DFT results

Crystal	Symmetry	Case	Functional	Remark	Result	measured
PdV<sub>2</sub>	P4/nmm	neutral point defect N<sub>i</sub>, 24-atom cell	DFT (PBEsol)	-	DOS within ~0.4 eV of E<sub>F</sub> 0.846 states/eV per atom	-
IrTiBa<sub>4</sub>O<sub>8</sub>	Cmmm	-	r2SCAN shifted to the HSE06 gap	-	long-wavelength index of refraction 2.23; high-frequency dielectric constant 4.98; index of refraction at 589 nm 2.34; Δn (long-wavelength limit) 0.033; optical birefringence at 589 nm 0.082; direct-transition absorption onset at α = 1 × 10⁴ cm⁻¹ 1.77 eV	-
PtPbTeO<sub>6</sub>	P-31c	-	HSE06 hybrid DFT	-	calculated minimum vertical gap between the valence and conduction bands 3.28 eV; calculated band gap in the presence of spin-orbit coupling 3.06 eV; calculated lowest direct bandgap including spin-orbit interaction 3.14 eV	-
BaSrCa2Se4(10-1)	P2/m	top layer Se, then SrCa and, on the other side, top layer BaCaSe2, then Se	r2SCAN+rVV10	-	surface energy averaged over both terminations 0.50 J m-2; tensile surface stress averaged over both faces and all in-plane directions 0.9 N/m	-
Co<sub>3</sub>GdO<sub>6</sub>	C2/m	-	r2SCAN+U	-	formation energy -1.86 eV per atom	-
PdTiGe	P-62m	-	r2SCAN meta-GGA	-	imaginary part of the interband dielectric function at 3 eV 13; imaginary part of the interband dielectric function at 5 eV 8.7	-
(101) Ta<sub>2</sub>La<sub>2</sub>SrN<sub>6</sub> surface	I4/mmm	terminated by TaN over N, from the bulk band edges	r2SCAN meta-GGA	-	surface electron affinity 3.17 eV	-
clinopyroxene FeCaSi<sub>2</sub>O<sub>6</sub>	-	-	r2SCAN+U shifted to the HSE06 gap	-	n (λ = 589 nm, E at 35° to a) 1.75; n (E ∥ b, λ = 589 nm) 1.76; principal refractive index at 589 nm (axis inclined 50° to c) 1.78	refractive index 1.758 (powder, white light)
α-Al<sub>2</sub>O<sub>3</sub>	-	Mg<sub>Al</sub>-Mg<sub>Al</sub> associate	r2SCAN meta-GGA	-	charge-state transition level (0/-) referenced to the VBM 0.29 eV; charge-state transition level (-/2-) referenced to the VBM 0.76 eV	-
Sn<sub>3</sub>MgSr<sub>3</sub>	C2/m	-	r2SCAN meta-GGA	-	average volume of strontium atoms by Bader partitioning 22.7 Å³; average volume of magnesium atoms by Bader partitioning 9.6 Å³; average volume of tin atoms by Bader partitioning 50.5 Å³	-
(010) NbTa<sub>11</sub> surface	Cmmm	20.9 Å film	r2SCAN+SOC	-	work function φ 4.85 eV	-
Ta<sub>3</sub>NaO<sub>8</sub>	Ibam	point defect C<sub>O</sub>, site 16k at 0.19 0.36 0.3	r2SCAN with HSE06 band edges	further charges may be stable	zero-phonon line for hole capture in charge state +2 2.60 eV; relaxation energy for hole capture in charge state +2 1.12 eV; mean phonon energy ħω for hole capture at q = +2 77 meV; HR factor S, lower limit (h⁺ capture, charge state +2) 14.5; classical hole capture barrier (q = +2) 0.50 eV; photoluminescence peak energy for radiative recombination of a valence-band hole with the defect in charge state +2 1.49 eV	-
PbTiScN	P-3m1	P-3m1 order with 17% unlike pairs	r2SCAN meta-GGA	-	DOS within ~0.4 eV of E<sub>F</sub> 0.503 states/eV per atom; configurational energy relative to the ordered P-3m1 structure containing 0% unlike pairs 7.175 meV per atom	-
AlMo<sub>2</sub>	P-3m1	-	r2SCAN meta-GGA	-	bulk resistivity times mean free path along the axis where the product is largest 11.9 ×10⁻¹⁶ Ω m²	-
GdCsS<sub>2</sub>	P6<sub>3</sub>/mmc	-	r2SCAN+rVV10 shifted to the HSE06 gap	-	ordinary refractive index at 589 nm 2.33; index of refraction for c-polarized light (589 nm) 2.25	-
UAg<sub>2</sub>Cs<sub>2</sub>Se<sub>4</sub>	C2/m	-	r2SCAN+rVV10	-	average Bader charge of Cs 0.78 e; average Bader charge of Ag 0.23 e; average Bader charge of U 1.97 e; average Bader charge of Se -0.99 e	-